According to r²SCAN+rVV10, rhombohedral Mg5GeSb2 [R-3m, #166] has a volume of 24 A^3/atom. According to SevenNet-0 (machine-learned potential), tetragonal InBN2 [P-4m2, #115] (-0.5% biaxial strain in the (110) plane) has a volume of 10 A^3/atom. At the PET-OMat-S+D3(BJ) (machine-learned potential) level, a sheet of CuGaI4 [C2/m] (3 layers) shows a cleaving energy of 0.3 J m⁻². When CeS (Fm-3m) is measured, the density is 5.9 g/cm³ (cubic, 293 K) and the cohesive energy is 288.83 kcal/mol. At the r2SCAN level, CeS [Fm-3m] shows a mass density of 5.84 g/cc, an E_compound − E_competing phases of -206 meV per atom, a cohesive energy of the solid of 5.81 eV per atom and a density of states at the Fermi energy of 0.85 per eV per atom. According to SevenNet-l3i5 (machine-learned potential), Fe3TeO6 [R3] has a lowest optical phonon frequency at Γ (imaginary shown as negative) of 113.5 1/cm. At the PBE+D2 level, trigonal scandium aluminum nitride (ScAl2N3) [P3m1, #156] shows a reciprocal of the direction-averaged inverse hole effective mass of 1.788 m₀. Experiment gives unstrained BN (F-43m) a volume of 5.91 Å³/atom (diffraction). According to vdW-DF-cx, orthorhombic BN [Fmm2, #42] (-1% biaxial strain in the (010) plane) has a volume of 9 A^3/atom. At the r2SCAN level, cubic lutetium platinum arsenide (Lu4Pt7As6) [Im-3m, #229] shows a volume of 18 A^3/atom. According to r2SCAN, KHfS2 [R-3m] (no spin) has a formation energy of -1.7 eV per atom. At the r²SCAN+rVV10 level, rhombohedral Ca2PH [R-3m, #166] shows a mass density of 2.15 g/cc and a cohesive energy of the solid of 3.55 eV per atom. According to PBEsol, cubic YAu intermetallic [Pm-3m, #221] (on the lattice of LuAu) has a nearest-neighbor distance averaged over all atoms of 3.012 Å and a ⟨d⟩ from the Y site to its 8 NNs of 3.012 Å. Measurements on SrH2 (Pnma) find a cohesive energy of 2.69 eV per atom. Measurements on SrH2 (orthorhombic, Pnma) find a density of 3.26 g/cm³. According to r²SCAN+rVV10, cubic strontium hydride (SrH2) [Fm-3m, #225] has a mass density of 3.00 g/cc, an E_compound − E_competing phases of 38 meV per atom and a cohesive energy of the solid of 2.85 eV per atom.